Calculated properties

1. AuIn₂ (#225): PBEsol lowest optical-branch frequency at the BZ center (negative for an imaginary mode) 116.4 1/cm, electron-phonon coupling strength λ 0.391, conduction-electron mean free path at room temperature 15.31 nm
2. Na5Fe3O8 (P43212): r²SCAN+U total magnetic moment per atom 0.00 μB/atom
3. Li₂YP₂ (#139): r2SCAN highest Γ-point phonon frequency without LO–TO splitting 468 1/cm, lowest optic-mode frequency ω_opt,min 139 1/cm, RMS phonon frequency 289 1/cm
4. NaCl-type MgSe: LDA volume 19.6 Å3/atom
5. Ta2WMoSe8 (P3m1), +3% biaxial strain in the (0001) plane: LDA (remark: doubtful) density of electronic states g(E) within roughly 0.4 eV on either side of the Fermi level 0.361 states/eV per atom
6. Hf2Nb3H (I-4m2): r2SCAN volume 16.9 Å3/atom
7. Ba₄Hf₂ZrPbO₁₂ (#139): LDA (remark: doubtful: it includes the strain energy of another functional's geometry) energy relative to the composition-weighted average of Ba₂HfPbO₆ and Ba₂HfZrO₆ in their P4/mmm forms -9.320 meV per atom
8. LiMgGa (P3m1): r²SCAN, from the optical spectrum free-carrier plasma energy 6.04 eV
9. Ca₅Ru₉Si₄ (#166): r2SCAN volume 17.0 Å3/atom
10. CuS (F-43m): PBEsol with the coupling to phonons Sommerfeld constant γ 5.93 mJ/(mol K²)
11. fluorite-type BaCl₂: PBEsol (remark: without LO-TO splitting) highest phonon wavenumber at q = 0 (without LO–TO splitting) 163 1/cm
12. delafossite AgInO2 (R-3m): HSE06 computed lowest direct bandgap 2.56 eV [lab value: smallest direct gap = 3.0 eV (3-layer polytype, powder, diffuse reflectance)]
13. CaHgSn (P63mc): r²SCAN, from the Fermi surface directionally averaged Drude plasma energy 1.53 eV
14. LaRhIn5 (P4/mmm): r2SCAN total magnetic moment per atom 0.00 μB/atom
15. fcc Ti, +0.8% biaxial strain parallel to (111): PBE volume 17.6 Å3/atom [lab value: unstrained Ti (P63/mmc): volume = 17.66 Å³/atom (diffraction)]
16. KCoF₃ (#123): PBE mass per unit volume 3.72 g/cc, cohesive energy (E_coh) 4.05 eV atom⁻¹, DOS at the Fermi level 0.80 per eV per atom [lab value: KCoF3 (perovskite, Pm-3m): density = 3.82 g/cm³]
17. spinel Lu₂CdSe₄: PBEsol directional harmonic mean hole mass ⟨1/m_h*⟩⁻¹ 0.281 m_e
18. Zr₄VC₅ (#166), +1.5% biaxial strain parallel to (0001): PET-MAD-S 1.6 (machine-learned potential) volume 12.5 Å3/atom
19. MnNi₆Ge (#123): r²SCAN+rVV10 mass per unit volume 9.05 g/cc, cohesive energy (E_coh) 4.84 eV atom⁻¹, DOS at the Fermi level 0.549 per eV per atom
20. Hf₂Se₃S₃ (#6): r²SCAN+D4 electron band mass 0.29 m_e
21. Ta5PtB3 (Cmcm): PBE mass per unit volume 15.58 g/cc, signed distance to the hull of all other phases (positive above) 33 meV per atom, cohesive energy (E_coh) 7.90 eV atom⁻¹, DOS at the Fermi level 0.32 per eV per atom
22. Al₂PSb (#156), -1.5% biaxial strain parallel to (0001): r²SCAN+D3(BJ) strain energy 5.836 meV per atom, average in-plane normal stress (+ tensile, − compressive) -2.507 GPa
23. SrAg2SiS4 (I-42m): HSE06 computed lowest direct bandgap 2.45 eV, mass per unit volume 4.30 g/cc, signed distance to the hull of all other phases (positive above) -19 meV per atom [lab value: density = 4.379 g/cm³ (tetragonal, X-ray density)]
24. Na5Ag2F8 (Immm): r2SCAN maximum on-site magnetic moment 0.38 μ_B, magnetization 0.00 T, E(lowest non-FM order) − E(FM) -7.2 meV per magnetic atom